First-principles data

orthorhombic TaIn2O5 (space group Cmmm, No. 65)
functional: r2SCAN
ρ: 6.34 g/cm³
energy relative to competing phases: 124 meV/atom
cohesive energy of the solid: 5.61 eV atom⁻¹

monoclinic InSbTe2 (space group P2_1/m, No. 11)
functional: r²SCAN+rVV10
density of electronic states at εF: 0.14 per eV per atom

tetragonal Cu2Pd5La2 (space group P4/mmm, No. 123)
functional: r2SCAN
main component Vzz of the EFG tensor at Cu: -3.90 ×10²¹ V/m²
(Vxx − Vyy)/Vzz at the Cu site: 0.00
magnitude of the Cu quadrupole coupling constant: 20.7 MHz
max. NQR freq. (Cu): 10.4 MHz

monoclinic ScLaO3 (space group P2_1/m, No. 11)
functional: r2SCAN
average volume per atom: 15.9 A^3/atom
observed: ScLaO3 (Pnma): volume = 13.31 Å³/atom (diffraction)